Calculated properties

We ran r²SCAN+rVV10 on C₆H₈Cu₂Mo₃N₆O₁₀ (space group P1̄) and found that its volume per atom is 11.1 A^3/atom. In experiments on it, the volume is 11.45 Å³/atom (293 K, diffraction).
We ran rev-vdW-DF2 on rhombohedral molybdenum disulfide (under uniaxial strain of -1.5% in the [112̄0] direction) and found that its lowest zone-center optical phonon frequency (negative if imaginary) is 281.2 cm-1.
We ran DFT-r2SCAN on Al₅Pt₃Sr₂ (space group Ibam) and found that its bare Drude plasma energy is 3.09 eV, its lowest unscreened intraband plasma energy over electric-field directions is 2.55 eV, its lowest plasmon excitation energy is 14.51 eV, its negative of the ratio of the real to the imaginary part of the permittivity at 633 nm is 0.50, its solar energy absorption of an opaque layer is 39 % and its daylight transmittance of a 10 nm film is 36 %.
When Ag₅Sc₄Y (space group P4/mmm) is calculated with DFT-r2SCAN, the ρλ figure of merit along the worst transport axis is 18.9 ×10⁻¹⁶ Ω m².
We ran HSE12 on LaAuPdGe2 (space group I-4m2) and found that its calculated energy band gap is 0.00 eV.
We ran DFT-r2SCAN on Ir₃SbSr₂ (space group R3̄m) and found that its volume per atom is 20.4 A^3/atom.
When Cs₂F₁₂NaSc₃ (space group R3̄m) is calculated with DFT-r2SCAN, the CBM effective mass is 5.20 m₀.
We ran mBJ on LiCu2VSe3S (space group Cm) (remark: doubtful) and found that its harmonic mean of the directional hole effective masses is 0.896 m₀.